Experimental results

| formula | conventional cell volume, measured |
|---|---|
| Gd2O3 (C-rare earth (bixbyite), Ia-3, Z = 16, not the stable form) | 1264 Å³, or 15.80 Å³ per atom |
| CO (cubic, P213, 8 atoms per cell) | 179.5 Å³, or 22.44 Å³ per atom |
| Hf2Ga (I4/mcm, 12 atoms per cell, diffraction) | 236.9 Å³, or 19.74 Å³ per atom |
| BN (α-BN, graphite type, P-6m2, 4 atoms per cell) | 36.24 Å³, or 9.06 Å³ per atom |
| Nd3TaO7 (Pnma, 44 atoms per cell, diffraction) | 626.6 Å³, or 14.24 Å³ per atom |
| CaCsFe4As4 (P4/mmm, Z = 1) | 203.1 Å³, or 20.31 Å³ per atom |
| Ti (β (bcc), Im-3m, 2 atoms per cell, high-temperature phase) | 35.94 Å³, or 17.97 Å³ per atom |
| C7H8ClN3O4 (Cc, 92 atoms per cell, 100 K, diffraction) | 952.5 Å³, or 10.35 Å³ per atom |
| Y3MoB7 (Cmcm, 44 atoms per cell, X-ray diffraction) | 526.5 Å³, or 11.97 Å³ per atom |
| NiCN2 (P63/mmc, Z = 2, 293 K, diffraction) | 79.84 Å³, or 9.98 Å³ per atom |
| C5H5ClN (P-1, Z = 4, 297 K, diffraction) | 546.4 Å³, or 11.38 Å³ per atom |
| C8H12ClNO2 (Cc, 96 atoms per cell, 293 K, diffraction) | 973.4 Å³, or 10.14 Å³ per atom |
| Cr2Te3 (trigonal Cr2S3 type, P-31c, 20 atoms per cell, third of three samples) | 485 Å³, or 24.25 Å³ per atom |
| V3Si (A15 cubic, Pm-3n, Z = 2, 300 K, powder XRD) | 105.4 Å³, or 13.18 Å³ per atom |
| MnFe2Si (Fm-3m, Z = 4, diffraction) | 174.7 Å³, or 10.92 Å³ per atom |
| InH5C5Br3N (Pbca, Z = 8, 123 K, diffraction) | 2044 Å³, or 17.04 Å³ per atom |
| CoNb4Se8 (2x2 ordered Co-intercalated 2H-NbSe2, P63/mmc, 26 atoms per cell, 5 K, single crystal neutron diffraction) | 508.6 Å³, or 19.56 Å³ per atom |
| EuC6P2O11N3H10 (C2/c, Z = 4, 103 K, diffraction) | 1401 Å³, or 10.61 Å³ per atom |
| BaTiSi3O9 (benitoite, P-6c2, Z = 2) | 366.3 Å³, or 13.08 Å³ per atom |
| Ca2ZnGe2O7 (P-421m, 24 atoms per cell, diffraction) | 327.8 Å³, or 13.66 Å³ per atom |
| Ti3SiC2 (312 MAX phase, hexagonal, P63/mmc, Z = 2, 300 K, powder XRD) | 144 Å³, or 12.00 Å³ per atom |
| Ba2BiSbO6 (R-3, hexagonal axes, 30 atoms per cell, diffraction) | 469.9 Å³, or 15.66 Å³ per atom |
| ZrMo2 (Fd-3m, Z = 8, diffraction) | 436.8 Å³, or 18.20 Å³ per atom |
| SrTaO2N (alloy, I4/mcm, 20 atoms per cell, powder diffraction) | 262.7 Å³, or 13.13 Å³ per atom |